Computed values

[r²SCAN+U] TcCoSr2O5 [#62]: formation energy = -2.32 eV/atom
[DFT-r2SCAN] Np3Cs2O11 [#99]: density = 6.40 g/cm³, energy above competing phases = 27 meV/atom, cohesive energy = 5.52 eV/atom
[r²SCAN+rVV10] Cu6I5Cl [#156]: density = 5.83 g/cm³, cohesive energy = 3.01 eV/atom
[r²SCAN+rVV10] LaThN2Br [P3m1]: density = 7.32 g/cm³, energy above competing phases = -50 meV/atom, cohesive energy = 6.40 eV/atom
[DFT-r2SCAN] BaCaNb2O6 [Imm2]: volume = 13.2 Å³/atom
[r²SCAN+D4] molybdenum sulfide selenide [#187]: volume = 19.4 Å³/atom
[r²SCAN+rVV10] Ni3MgCuO5 [#12]: net magnetic moment = 0.00 μB/atom
[GW (G0W0 from PBE)] zinc-blende beryllium selenide [#216]: calculated band gap = 3.65 eV; vs experimental value: band gap 4.3 eV (adamantine, 300 K)
[DFT-r2SCAN] Bi2Cd2LiK [#164]: net magnetic moment = 0.00 μB/atom
[DFT (LDA)] SnAgLi2 [#216]: volume = 16.3 Å³/atom; vs experimental value: volume 17.58 Å³/atom (diffraction)
[DFT-PBEsol] pyrite-type ruthenium disulfide [#205]: lowest optical phonon at the zone centre (negative if imaginary) = 178.6 cm⁻¹, mean lattice thermal conductivity at 300 K = 37.03 W/(m K), mean lattice thermal conductivity at 300 K with a single isotope of each element = 40.59 W/(m K); vs experimental value: thermal conductivity 20 W/(m K) (polycrystal, 300 K)
[DFT-r2SCAN] Hf2TcRu [Fm-3m]: density = 13.67 g/cm³, energy above competing phases = -5 meV/atom, cohesive energy = 7.07 eV/atom, states at Fermi level = 0.52 per eV per atom
[rev-vdW-DF2] niobium indium carbide [#194], in the unit cell of Nb2AlC: density of states within about 0.2 eV of the Fermi level = 0.414 states/eV per atom
[DFT-HSE06] Tl2TeI4 [#139]: calculated least direct gap = 2.07 eV
[r²SCAN+rVV10] BiPd5CsS2 [#38]: net magnetic moment = 0.00 μB/atom
[DFT-PBEsol] marcasite-type ruthenium diarsenide, -2.25% equibiaxial strain in (100): lowest optical phonon at the zone centre (negative if imaginary) = 127.7 cm⁻¹, mean lattice thermal conductivity at 300 K = 39.29 W/(m K), mean lattice thermal conductivity at 300 K with a single isotope of each element = 41.44 W/(m K); vs experimental value: unstrained RuAs2 (Pnnm): thermal conductivity 16 W/(m K) (polycrystal, 295 K, laser flash)